1. Nb$_{3}$SeI$_{6}$Cl (P3m1): r2SCAN+rVV10 number of electrons in occupied 3p states per Cl atom 5.5, centroid of the occupied Cl 3p PDOS (E$_{VBM}$ = 0) -3.77 eV
2. MgTiPd$_{2}$Sb$_{2}$ (I-42d): DFT (r2SCAN) nearest-neighbour Ti–Pd distance 2.64 Å, nearest-neighbour Pd–Sb distance 2.67 Å, nearest-neighbour Mg–Pd distance 2.76 Å
3. RbNa$_{2}$ScCl$_{6}$ (C2): r2SCAN+rVV10 energy above the ground-state hull 27 meV per atom, E$_{coh}$ 3.85 eV atom⁻¹, density 2.15 g/cm³
4. Cmc21 BaMgF4(010) on F-43m InP(110): r2SCAN+rVV10 with HSE06 band edges barrier height for holes going from BaMgF$_{4}$ to InP -5.47 eV, barrier height for electrons going from InP to BaMgF$_{4}$ 2.61 eV
5. Ca$_{2}$In$_{2}$Bi$_{3}$ (C2/m): r2SCAN+rVV10 DOS at the Fermi level (SOC included) 0.30 per eV per atom
6. Ba$_{2}$Pd$_{3}$Ga (Cmcm): DFT (r2SCAN) mean Bader charge on barium atoms 1.19 e, mean Bader charge on palladium atoms -0.92 e, mean Bader charge on gallium atoms 0.37 e
7. Cr(SeO3)2 (P21/c): hybrid DFT (HSE06) magnitude of the largest Cr magnetic moment within atomic spheres 1.72 Bohr magnetons
8. TmNi2P2 (I4/mmm, #139), neutral vacant nickel site (Va_Ni), Ni-rich chemical potentials: DFT (r2SCAN) unrelaxed E$_{form}$ 0.77 eV, net magnetic moment change without the 4f contribution 0.0 Bohr magnetons
9. SnTa2O6 (C2/c), Sn on Ta's site, in the growth that favours it most: r2SCAN with HSE06 band edges (remark: further charges may be stable) defect formation energy at mid-gap 0.38 eV
10. C$_{6}$H$_{4}$Ag$_{2}$N$_{8}$ (Pna2$_{1}$): hybrid DFT (HSE06) calculated band-gap energy 2.8 eV
11. V8NiPd3 (C2/m): DFT (r2SCAN) density 8.142 g/cm³, mean nearest-neighbour distance 2.560 Å, lattice parameter a 8.056 Å, lattice parameter b 6.583 Å, lattice parameter c 6.367 Å, lattice angle β of the conventional cell 108.4 deg
12. Nb5Rh4Au (P4/mmm): DFT (r2SCAN) number of electrons in occupied 4d states per Nb atom 4.2, band center ε_4d − E$_{F}$ of occupied Nb states -2.39 eV, number of electrons in occupied 4d states per Rh atom 8.2, band center ε_4d − E$_{F}$ of occupied Rh states -3.01 eV, number of electrons in occupied 5d states per Au atom 9.5, band center ε_5d − E$_{F}$ of occupied Au states -5.34 eV
13. Pd$_{5}$Sb (Cmmm): DFT (r2SCAN) Pd 4d PDOS at E$_{F}$ (states/eV/Pd atom) 0.46, Sb 5s PDOS at E$_{F}$ (states/eV/Sb atom) 0.12, Sb 5p PDOS at E$_{F}$ (states/eV/Sb atom) 0.36
14. YZrW$_{4}$ (F-43m): DFT (r2SCAN) calculated band-gap energy 0.0 eV
15. CrPS$_{4}$ (chromium thiophosphate) (C2/m), freestanding sheet, 1 ML: r2SCAN+rVV10 surface electron affinity χ 4.7 eV
16. SmCdB5O10 (P21/c): DFT (r2SCAN) hole effective mass at 20° from the normal to the bc plane 7.8 m_e, hole effective mass along b 9.7 m_e, m*$_{h}$ (∥ [10−1]) 15 m_e
17. W5CoRu5Pt (Imm2): SevenNet-l3i5 (machine-learned potential) B$_{0}$ 284 GPa
18. NiPt (R-3m): r2SCAN with spin–orbit coupling spin magnetization 0.48 T; vs observed: Ni0.5Pt0.5 (alloy, Fm-3m): saturation moment per atom 0.22 μB (average moment per atom)
19. Sr$_{0.5}$Pb$_{0.5}$Hf$_{0.75}$Sn$_{0.25}$O$_{3}$/PbZr$_{0.25}$Hf$_{0.75}$O$_{3}$ (substrate: SrHf$_{0.75}$Ti$_{0.25}$O$_{3}$(001)): a dielectric-dependent hybrid with spin–orbit coupling barrier height for holes going from Sr$_{0.5}$Pb$_{0.5}$Hf$_{0.75}$Sn$_{0.25}$O$_{3}$ to PbZr$_{0.25}$Hf$_{0.75}$O$_{3}$ -0.031 eV, calculated energy gap of Sr$_{0.5}$Pb$_{0.5}$Hf$_{0.75}$Sn$_{0.25}$O$_{3}$ 4.262 eV, calculated energy gap of PbZr$_{0.25}$Hf$_{0.75}$O$_{3}$ 2.945 eV
20. Ca$_{3}$InGa$_{3}$ (C2/m): DFT (r2SCAN) mean Bader charge on calcium atoms 1.35 e, mean Bader charge on indium atoms -0.57 e, mean Bader charge on gallium atoms -1.16 e
21. Ti2W (P-3m1): DFT (r2SCAN) ΔH$_{f}$ 0.0 eV atom⁻¹
22. Zr2Pt2AlSb (I-42d): DFT (r2SCAN) wavenumber of the most intense infrared band 183 cm^-1, infrared intensity I$_{IR}$ of the strongest IR-active phonon 517 km/mol, sum of infrared (IR) band intensities 1205 km/mol, highest longitudinal-optic (LO) polar mode frequency 301 cm^-1
23. SrPd$_{2}$Cu$_{3}$ (P6/mmm): DFT (r2SCAN) B$_{0}$ 106 GPa
24. C$_{11}$H$_{7}$BF$_{9}$N$_{3}$ (P2$_{1}$): hybrid DFT (HSE06) calculated direct band gap 5.10 eV, calculated band gap in the presence of spin-orbit coupling 5.10 eV